Calculated properties

compound, symmetry, system, experimental value, theory, remark, result
tetragonal Ta5VCr2, I4/mmm, (110)-plane biaxial strain: +1.5%, -, hybrid DFT (HSE06), -, DOS within ~0.2 eV of E_F 0.865 states/eV per atom; strain energy 6.078 meV/atom; average in-plane stress (tensile positive) 4.516 GPa
trigonal EuLaPd2Sb2, P-3m1, -, -, DFT (PBEsol), -, DOS within ~0.2 eV of E_F 1.865 states/eV per atom; DOS spin polarization near E_F 81.83 %; modulus of rigidity (Hill average) 29.01 GPa; Young's modulus E in the Hill approximation 77.04 GPa; elastic tensor component C11 152.2 GPa; elastic tensor component C12 104.6 GPa
tetragonal Hf3VCo4, P4/mmm, -, -, HSEsol, -, DOS within ~0.2 eV of E_F 0.304 states/eV per atom; DOS spin polarization near E_F 48.25 %; max. atomic spin moment m_s 1.646 μB
(010) orthorhombic SrPd2Al surface, Pmmn, film thickness 13.8 Å, -, DFT (r2SCAN), doubtful, DOS within ~0.2 eV of E_F 0.357 states/eV per atom
monoclinic WMoVSe6, Cm, -, -, BEEF-vdW, -, DOS within ~0.2 eV of E_F 0.258 states/eV per atom; DOS spin polarization near E_F -29.90 %; max. atomic spin moment m_s 0.636 μB
B1 neptunium monoselenide, -, -, ordered moment 1.3 μB (for Np), DFT (r2SCAN), -, DOS within ~0.2 eV of E_F 2.092 states/eV per atom; average Fermi velocity 1.375 10⁵ m/s; DOS spin polarization near E_F 80.47 %; max. atomic spin moment m_s 3.873 μB
orthorhombic Ta2WMoAs4, Amm2, in the unit cell of Ta2WMoP4, -, DFT (PBEsol), -, DOS within ~0.2 eV of E_F 0.365 states/eV per atom
Pb3SiGe4, Amm2, -, -, AM05, -, DOS within ~0.2 eV of E_F 0.173 states/eV per atom
tetragonal YCr2Ga2, I4/mmm, -, -, DFT (r2SCAN), -, DOS within ~0.2 eV of E_F 0.536 states/eV per atom; max. atomic spin moment m_s 3.300 μB
PbGe3, I-42d, on the lattice of SnGe3, -, DFT (r2SCAN), -, DOS within ~0.2 eV of E_F 0.036 states/eV per atom
(001) tetragonal Ba2CuO4 surface, I4/mmm, film thickness 12.8 Å, -, hybrid DFT (HSE06), -, DOS within ~0.2 eV of E_F 0.123 states/eV per atom
tetragonal Zn4AuCu, P4/mmm, -, -, hybrid DFT (HSE06), -, DOS within ~0.2 eV of E_F 0.177 states/eV per atom